With DFT (r2SCAN), we obtain for CaPd₂Ge₂ (space group I4/mmm, #139) a density of states N(E) averaged over approximately EF ± 0.2 eV of 0.498 states/eV per atom, a direction-averaged ωp of 5.452 eV, an ab-plane unscreened plasma frequency of 5.278 eV, a free-carrier plasma energy in the c direction of 5.786 eV, a ρ × λ (directional average) of 11.12 10⁻¹⁶ Ω m² and a ρ0λ within the basal plane of 10.88 10⁻¹⁶ Ω m².

With vdW-DF3-opt2, we obtain for NaO₂F₂ (space group C2/m, #12) a density of states N(E) averaged over approximately EF ± 0.2 eV of 0.439 states/eV per atom.

Calculations on cubic rhenium trioxide (uniaxial [111] strain of +1.5%, laterally clamped) with DFT-PBEsol yield a density of states N(E) averaged over approximately EF ± 0.2 eV of 0.223 states/eV per atom, an average Fermi velocity of 8.587 10⁵ m/s, a direction-averaged ωp of 5.739 eV, an ab-plane unscreened plasma frequency of 5.710 eV, a free-carrier plasma energy in the c direction of 5.797 eV and a ρ × λ (directional average) of 13.14 10⁻¹⁶ Ω m². In experiments on ReO3 (Pm-3m), the plasma energy is 5.5 eV (by Drude analysis of optical data, on a bulk sample). In experiments on unstrained ReO3 (Pm-3m), the plasma energy is 5.5 eV.

Calculations on NbNi₃Si₄ (space group R3, #146) with DFT-PBEsol yield a density of states N(E) averaged over approximately EF ± 0.2 eV of 0.504 states/eV per atom, a GH of 60.69 GPa, a Hill Young's modulus EH of 163.2 GPa, an elastic constant C11 of 251.0 GPa, an elastic constant C12 of 130.7 GPa and an elastic constant C13 of 133.3 GPa.